Computed values

Cu3Ga2O6Sc (C2/m) was studied in PBEsol, where its volume equals 11.5 Å³ per atom.
Within r2SCAN, B2N3Rh2Th3 (I4/mmm) is found to have a volume of 14.4 Å³ per atom.
Within r2SCAN, cubic CaZrF6 (Fm-3m) is found to have a volume of 19.4 Å³ per atom.
In experiments on Mo (Im-3m), the volume is 15.59 Å³/atom (diffraction). body-centered cubic Mo was studied in PBE, where its volume equals 15.8 Å³ per atom.
Within r2SCAN, Fe4YZr (F-43m) is found to have a volume of 15.8 Å³ per atom.
Within HSE06, Mg2N3Nb (C2/c) is found to have a volume of 10.2 Å³ per atom.
Within r2SCAN, Rb2NbO3F (I4mm) is found to have a volume of 16.6 Å³ per atom.
Within r2SCAN+U+rVV10, F5K2Mn (C2/c) is found to have a volume of 15.9 Å³ per atom.
AcAu5In (I-4m2) was studied in r2SCAN, where its volume equals 21.2 Å³ per atom.
Within PBEsol, VNb2CN2 (I4/mmm) is found to have a volume of 10.1 Å³ per atom.
Within r2SCAN, CdF6Pd2 (I41/amd) is found to have a volume of 15.8 Å³ per atom.
In experiments on BiI3 (R-3), the volume is 42.23 Å³/atom (diffraction). Within r2SCAN+rVV10, rhombohedral BiI3 is found to have a volume of 42.9 Å³ per atom.